Computed values

[DFT-HSE06] MnOsSi₄ in P4/mmm: lowest optical phonon frequency at Γ (imaginary shown as negative) = 97.45 1/cm
[DFT-r2SCAN] Cu4ZnAl3 in Pmma: L* (CIELAB colour) = 87, CIE a* = -1, CIE b* = -2, CIELAB chroma C* = 2
[r2SCAN+rVV10] Fr₄BiBr in C2/c: density of states at the Fermi energy = 0.031 per eV per atom
[r2SCAN with HSE06 band edges] Cu₂ZnSiSe₄ in Pmn2₁, nitrogen-for-selenium substitution, site at 0 0.68 0.35, multiplicity 2, Wyckoff letter a (remark: further charges may be stable): ZPL energy for electron capture by the 0 charge state = 1.30 eV, reorganization energy for electron capture by the q = 0 defect = 0.12 eV, mean phonon energy ħω for electron capture at q = 0 = 53 meV, classical activation energy for non-radiative electron capture by a centre of charge 0 = 2.78 eV, emission maximum assuming radiative electron capture by a center of charge 0 = 1.17 eV, PL band width W(300 K) for electron capture by the 0 state = 0.22 eV
[r2SCAN+rVV10] MnIn₂AlSe₆ in C2/c: magnetic polarization J = 0.19 T, DOS spin polarization at E_F = 100 %
[DFT-r2SCAN] La5V3O7S6 in Pmmn: heat of formation = -2.80 eV per atom
[r2SCAN+rVV10] CaHAsO4·H2O in Pbcn: average volume per atom = 10.7 Å³ per atom; vs measured: volume = 11.07 Å³/atom (diffraction)
[DFT-r2SCAN] wadsleyite (Mg₂SiO₄) in Imma: maximum phonon frequency = 1042 1/cm, highest Γ-point LO phonon wavenumber = 1042 1/cm, phonon band center = 477 1/cm, Debye temperature from the mean lattice vibrational frequency = 915 K, largest phonon band gap = 53 1/cm, ZPE = 88.7 meV atom⁻¹; vs measured: Debye temperature = 888 K (β, from elastic constants, from room-temperature mean sound velocity)
[r2SCAN+rVV10] Cu₂HgSiTe₂Se₂ in Fmm2: heat of formation = -0.22 eV per atom
[r2SCAN+rVV10 with HSE06 band edges] Imma BaAg2(112) on P212121 Ag2SiO3(011) (remark: this method failed a lab check: a barrier's change between two metals on one substrate): Schottky barrier to the conduction band = 0.0181 eV, Schottky barrier to the valence band = 2.00 eV
[DFT-r2SCAN] Ni₄Ge₃Si in P2₁/m: main component V_zz of the EFG tensor at Si = 2.40 ×10²¹ V/m², quadrupole asymmetry parameter for silicon = 0.93
[r2SCAN+rVV10 shifted to the HSE06 gap] C₅H₆N₆ in P2/c: E_onset (direct absorption, α = 1/μm) = 6.10 eV, computed E_onset − E_g = 0.07 eV, E_onset (direct absorption, α = 10/μm) = 6.18 eV, optical absorption coefficient for vertical transitions at a wavelength of 589 nm = 0.00 per μm, limiting efficiency of a 0.5-micrometre-thick solar cell based on the direct absorption spectrum = 0.0 %
[r2SCAN+rVV10] La₃RhSe₂ in I4/mmm: average volume per atom = 27.8 Å³ per atom
[r2SCAN+SOC] YCo₂SiSb in I4mm: density of electronic states g(E) within roughly 0.2 eV on either side of the Fermi level = 0.483 states/eV per atom, largest single-site spin moment (m_max) = 0.816 Bohr magnetons, largest magnitude of the atomic orbital moment μ_L = 0.033 Bohr magnetons
[PET-MAD-S 1.6 (machine-learned potential)] delta-AuSn in P63/mmc (remark: without LO-TO splitting): top zone-centre optical mode = 160 1/cm
[DFT-r2SCAN] Ba2HfO4 in Pbam: mean net atomic charge of Ba from Bader analysis = 1.53 e, mean net atomic charge of Hf from Bader analysis = 2.66 e, mean net atomic charge of O from Bader analysis = -1.43 e
[DFT-r2SCAN] Sc₄NiGe₈ in Pmm2: average volume per atom = 17.8 Å³ per atom
[DFT-r2SCAN] Sr5Al5Sn in P-6m2: Im ε_inter at ħω = 3 eV = 12, Im ε_inter at ħω = 5 eV = 4.7
[DFT-r2SCAN] ZrPd₈Al₂ in Immm: volume-normalized absorption cross section of a small nanosphere in water (400–700 nm) = 13 μm²/μm³, volume-normalized absorption cross section of a small nanosphere in water (700–1350 nm) = 5.3 μm²/μm³
[DFT-PBEsol] Y₃CuAl₃Si₂ in P-62m, (10-10) facet, 17.8 Å thin film: computed bandgap energy = 0.00 eV
[r2SCAN + SOC] CsMn(SeO₄)₂ in C2/m: μ_orb of Mn (spins ∥ [1 0 0.32]) = -0.028 Bohr magnetons
[r2SCAN+rVV10] non-crystalline As₃₁Te₆₉ (remark: a learned potential made the glass): mass per unit volume = 5.526 g/cm³, Young's modulus = 20.749 GPa, mean coordination = 2.433, average bond length = 2.709 Å, E_form = 0.122 eV per atom
[r2SCAN+rVV10] BiCuTe2 in P2/m: nearest-neighbour bond length d(Cu–Te) = 2.57 Å, nearest-neighbour bond length d(Bi–Te) = 3.12 Å
[DFT-r2SCAN] Y2MnIr3 in R-3m: 4d-projected local density of states at the Fermi level per eV per yttrium atom = 0.40, 3d-projected local density of states at the Fermi level per eV per manganese atom = 0.47, 5d-projected local density of states at the Fermi level per eV per iridium atom = 0.45
[r2SCAN+rVV10 with HSE06 band edges] BaSiO₃(001) (P2₁2₁2₁)/K₃P(10-11) (P6₃/mmc) heterointerface: valence band step from the substrate to the film = -3.95 eV, conduction band step from the substrate to the film = 1.64 eV
[DFT-r2SCAN] AgHg₂GaS₄ in I-42m: strongest IR peak position = 228 1/cm, integrated molar absorption coefficient of the strongest IR band = 1129 km/mol, total infrared intensity = 2799 km/mol, wavenumber of the highest-lying longitudinal polar phonon = 347 1/cm
[r2SCAN + SOC] Rb₂Se₂ in P-62m (remark: The undoped crystal's own electrons and holes change the coefficient by 10 μV/K or more up to 10¹⁹ per cm³ at 900 K, and the second set's often at heavier doping and lower temperature too. Those values hang on the gap, and on giving electrons and holes the same relaxation time. r2SCAN usually makes a gap too narrow. HSE06 gives these bands a gap of 1.74 eV): S (undoped, τ ∝ 1/DOS, 600 K) = -940 uV/K, S (undoped, τ ∝ 1/DOS, 900 K) = -660 uV/K
[r2SCAN+rVV10 with HSE06 band edges] molybdenite (MoS₂) in P6₃/mmc, nitrogen-for-sulfur substitution, Δμ at the growth limit of lowest defect ΔH_f (remark: The perfect crystal gains by a distortion that a defect or a carrier set off in another calculation, so it is probably unstable at 0 K, and these numbers are for the undistorted form): energy of formation for net charge 0 with the electron chemical potential at the VBM = 1.65 eV, energy of formation for net charge -1 with the electron chemical potential at the VBM = 1.80 eV
[r2SCAN+rVV10] RbGe₂SiP₃ in Pmc2₁: distance to the convex hull = 56 meV atom⁻¹, cohesive energy of the solid = 3.75 eV per atom, crystal density = 3.23 g/cm³
[DFT-PBEsol] UCu₅ in F-43m: a-axis lattice constant = 6.909 Å; vs measured: a = 7.03 Å (C15b)
[DFT-r2SCAN] Sc₆RuSb₂ in P-62m: B_0 = 81 GPa
[DFT-HSE06] Sr₂CaP₂ in Ibam, phosphorus self-interstitial: transition level (1+/1−) above E_v = 0.68 eV, transition level (1+/1−) below E_c = 1.28 eV